First-principles data

| Crystal | Symmetry | Case | Functional | Remark | Result | experiment |
|---|---|---|---|---|---|---|
| D022 NbNi3 | - | - | PBEsol | - | volume 11.9 Å³ per atom | volume = 12.14 Å³/atom (diffraction) |
| Na2O | I4/mmm, no. 139 | - | r2SCAN | - | volume 13.8 Å³ per atom | Na2O (Fm-3m): volume = 14.25 Å³/atom (diffraction) |
| ClH3Na4 | Pm-3m, no. 221 | - | PBEsol | - | formation energy per atom -0.55 eV/atom | - |
| Cu2La | P6/mmm, no. 191 | - | r2SCAN | - | elastic stiffness coefficient c13 51.83 GPa; elastic stiffness coefficient c33 83.26 GPa; elastic stiffness coefficient c44 17.58 GPa; unscreened plasma energy averaged over polarisation directions 5.257 eV; in-plane Drude plasma frequency 5.649 eV; bare c-axis plasma frequency ωp,c 4.370 eV | - |
| AuNdSb2 | P4/nmm, no. 129 | - | r2SCAN+rVV10 | - | density 9.65 g/cm3; energy above the lowest-energy combination of other phases 37 meV atom⁻¹; total density of states (TDOS) at EF 0.26 per eV per atom | - |
| TiCuSn | P63/mmc | - | r2SCAN | - | net magnetic moment μ 0.00 μB per atom | - |
| β-As2Te3 | - | - | r2SCAN+rVV10 | without LO-TO splitting | highest phonon wavenumber at q = 0 (without LO–TO splitting) 206 cm-1 | highest zone-centre phonon = 198.3 cm⁻¹ (powder, 295 K, Raman scattering) |
| AuInPd | F-43m, no. 216 | - | PBE+SOC | doubtful: it includes the strain energy of another functional's geometry | formation energy per atom -0.13 eV/atom | - |
| Sb2SrZn2 | P-3m1, no. 164 | - | PBEsol | - | frequency of the lowest Γ-point optical mode (negative values denote imaginary frequencies) 32.31 cm-1 | - |
| AgF6NaZn2 | Fm-3m, no. 225 | - | r2SCAN | - | volume 12.6 Å³ per atom | - |
| Mn6Rh5Pt5Zn4 | P4/m | - | PBE | - | formation energy per atom -0.38 eV/atom | - |
| ordered Cs0.5K0.5O | P-62m, no. 189 | - | HSE06 | - | calculated smallest valence-to-conduction band separation at the same k-point 3.96 eV | - |
| RbB5C | Pm | gap: G0W0, wavelength: 1550, thickness: 500 | G0W0@r2SCAN | - | calculated Eg (G0W0, target gap for shifting the spectrum) 2.20 eV | - |
| Ge2PtSe4 | P2/m, no. 10 | - | r2SCAN | - | volume 26.6 Å³ per atom | - |
| Ac2BiBr3O3 | C2/m, no. 12 | - | r2SCAN | - | formation energy per atom -2.64 eV/atom | - |
| CeO6PbTh | Imm2, no. 44 | - | r2SCAN+rVV10 | - | formation energy per atom -2.90 eV/atom | - |
| CsCu2S2 | Pnnm | - | r2SCAN+rVV10 | - | formation energy per atom -0.69 eV/atom | - |
| Ag2Mo | Immm, no. 71 | - | WC | - | electronic density of states near the Fermi level (within about 0.2 eV) 1.034 states/eV per atom; mean Fermi speed 2.934 10⁵ m/s; near-EF spin polarization 30.66 %; largest atomic spin magnetic moment 0.524 μ_B | - |
| AsBa3Ga3O14Si2 | P321, no. 150 | - | r2SCAN | - | density 5.18 g/cm3; energy above the lowest-energy combination of other phases 20 meV atom⁻¹; E_coh 5.54 eV/atom | - |
| ordered Mg0.5Zn0.5O | P4/mmm, no. 123 | +4.5% shear strain between [001] and [100] | PBEsol | - | average nearest-neighbor distance 2.119 Å; shortest Mg nearest-neighbour distance 2.119 Å; longest Mg bond length in the first coordination shell 2.123 Å | - |
| CaMgSi | Pnma | (100) surface | r2SCAN | - | r2SCAN E_act for surface dissociation of H2 (gas-phase initial state) 0.18 eV; r2SCAN E_act for H2_ads dissociation 0.26 eV; ETS for H2 dissociation in r2SCAN 0.18 eV; H2 adsorption energy ΔE_ads in the molecular state from r2SCAN -0.08 eV; E_ads(dissociated H2, adjacent fragments, r2SCAN) -0.32 eV | - |
| AgLu2Se4Tl | R-3m, no. 166 | - | r2SCAN+rVV10 | - | volume 25.2 Å³ per atom | - |
| spinel Ga2MgO4 | - | - | PBEsol | doubtful: it includes the strain energy of another functional's geometry | formation energy per atom -2.25 eV/atom | - |
| ordered AlP0.5As0.5 | P-4m2, no. 115 | - | LDA | - | calculated direct gap Eg,dir 1.349 eV | - |